compound; space group; case; theory; remark; result; observed
Cs4PbNp3O12; Im-3m; -; r2SCAN+U; -; total magnetic moment per atom 0.00 μB per atom; -
orthorhombic Lu2Mo3O12; -; oxygen vacancy defect (Vac_{O}), Wyckoff position 8d at (0.24, 0.32, 0.48); DD-RSH-CAM; -; "(2+/1+) double donor level above the valence band 4.91 eV; (2+/1+) double donor level below the conduction band 3.02 eV; (1+/0) donor level above the valence band 5.41 eV; (1+/0) donor level below the conduction band 2.52 eV; (0/1-) acceptor level above the valence band 7.86 eV; (0/1-) acceptor level below the conduction band 0.07 eV"; -
SrCaTe2; R-3m; -; r2SCAN and r2SCAN+rVV10; -; static relative permittivity 10.7; -
Mg2La3Ag; P4/mmm; (110) surface, 11.0 Å film; HSE06; doubtful: it includes the strain energy of another functional's geometry; specific surface energy 0.85 J m⁻²; -
Au2BiSb2; R-3m; -; r2SCAN+rVV10; -; "unscreened plasma frequency 5.58 eV; root-mean-square Fermi velocity 8.44 ×10⁵ m/s; ρ0λ product 14.2 ×10⁻¹⁶ Ω m²; lowest free-carrier plasma energy 5.30 eV; maximum plasma frequency 5.72 eV; resistivity–mean free path product along the best axis 13.8 ×10⁻¹⁶ Ω m²"; -
Hf3SnB; Cmcm; -; r²SCAN; -; "imaginary part of the dielectric constant due to interband transitions at 0.5 eV 30; imaginary part of the dielectric constant due to interband transitions at 0.75 eV 18; imaginary part of the dielectric constant due to interband transitions at 1 eV 16; imaginary part of the dielectric constant due to interband transitions at 1.25 eV 17; imaginary part of the dielectric constant due to interband transitions at 1.5 eV 16; imaginary part of the dielectric constant due to interband transitions at 2 eV 17"; -
Yb4Rh7Sb6; Im-3m; -; r²SCAN; -; "lightness (L*) 77; CIELAB a* (+ red, − green) -2; b* coordinate in CIELAB colour space 4; C* (CIELAB color) 5"; -
Ag2MnSnSe4; Pmn21; -; r2SCAN+rVV10; -; "per-atom electron population of the occupied Ag(4d) states 9.8; occupied Ag 4d band center relative to the valence band maximum -3.36 eV; per-atom electron population of the occupied Mn(3d) states 5.3; occupied Mn 3d band center relative to the valence band maximum -2.99 eV; per-atom electron population of the occupied Sn(5s) states 1.3; occupied Sn 5s band center relative to the valence band maximum -8.44 eV"; -
half-Heusler MgPdSb; -; -; r²SCAN; -; total magnetic moment per atom 0.00 μB per atom; -
SiBrCl2; C2/m; -; phonons at Γ and the response to a field (r2SCAN+rVV10); -; "static permittivity entered in the AMSET transport calculation 3.3; effective energy of the polar optical phonons 42 meV"; -
MnTi4S8; P-3m1; -; r2SCAN+rVV10; -; E_form -1.46 eV atom⁻¹; -
RbLiDy2O4; Cmcm; -; r²SCAN; -; energy separation ΔE to the next valence band 0.00 eV; -
La2O2Se(0001) covered by HoN(100); -; -; r2SCAN+rVV10; -; "interface separation energy 1.42 J m⁻²; minimum atom–atom distance between film and substrate 2.21 Å; interface dipole 0.250 eV"; -
NiS2; R-3m; -; r2SCAN+rVV10; -; "imaginary part of the dielectric constant due to interband transitions at 0.5 eV 2.2; imaginary part of the dielectric constant due to interband transitions at 0.75 eV 9.7; imaginary part of the dielectric constant due to interband transitions at 1 eV 14; imaginary part of the dielectric constant due to interband transitions at 1.25 eV 25; imaginary part of the dielectric constant due to interband transitions at 1.5 eV 25; imaginary part of the dielectric constant due to interband transitions at 2 eV 24"; -
Ca4Rh2NiPdZn2; Cm; -; AM05; -; calculated energy gap 0.00 eV; -
CuIrF6; C2/c; -; r²SCAN; -; "effective mass of holes at an angle of 18° to [10−1] 4.2 m₀; effective mass of holes at an angle of 17° to [101] 18 m₀; hole effective mass along b 23 m₀"; -
Nd2TeS2; P-3m1; -; r2SCAN+rVV10; 4f levels left out; "distance to the convex hull 2 meV atom⁻¹; crystallographic density Dx 5.55 g/cm^3; heat of formation with spin-orbit effects included -2.181 eV atom⁻¹"; -
KTlS; P3m1; -; LDA; -; "C13 17.67 GPa; C33 35.17 GPa; C44 12.99 GPa; ν (Hill average) 0.303; speed of sound (longitudinal, polycrystalline) 2.684 km/s; transverse elastic wave velocity in the polycrystal 1.428 km/s"; -
Zr6IrP2; P-62m; -; r²SCAN; -; "stiffness coefficient c11 221 GPa; stiffness coefficient c12 93.3 GPa; stiffness coefficient c13 109 GPa; stiffness coefficient c33 199 GPa; stiffness coefficient c44 83.1 GPa"; -
CaRu2O6; P-31m; -; r²SCAN; -; "DOS effective mass md* of the conduction band 4.5 m₀; effective DOS Nc (T = 300 K) 2.4e+20 cm⁻³; energy offset of the next same-spin conduction band 0.12 eV; effective mass (holes) 1.9 m₀; density of states effective mass of holes 4.5 m₀; hole effective density of states (Nv) at 300 K 2.4e+20 cm⁻³"; -
GeAsP; P2_1; conduction-band electrons; HSE06+SOC; -; "thermoelectric power (TEP) at 300 K with doping of 1e+18 per cubic centimetre -433 μV K⁻¹; thermoelectric power (TEP) at 300 K with doping of 1e+19 per cubic centimetre -244 μV K⁻¹; thermoelectric power (TEP) at 300 K with doping of 1e+20 per cubic centimetre -92 μV K⁻¹; thermoelectric power (TEP) at 300 K with doping of 1e+21 per cubic centimetre -28 μV K⁻¹"; -
HfV4C4P; I4/mmm; -; MACE-MPA-0 (machine-learned potential); without LO-TO splitting; top zone-centre optical mode 655 1/cm; -
Ti6O; P-31m; +2.4% uniaxial strain along [0001]; r2SCAN+rVV10; -; volume per atom 15.3 Å3/atom; unstrained Ti6O (P-31m): volume = 15.43 Å³/atom (diffraction)
pyrochlore AgSbO3; -; -; r²SCAN; -; "principal EFG component Vzz at the O site 9.74 ×10²¹ V/m²; EFG asymmetry parameter η at the O site 0.82; absolute value of eQV_zz/h at the oxygen nucleus 6.03 MHz; highest-frequency O NQR line 1.64 MHz"; -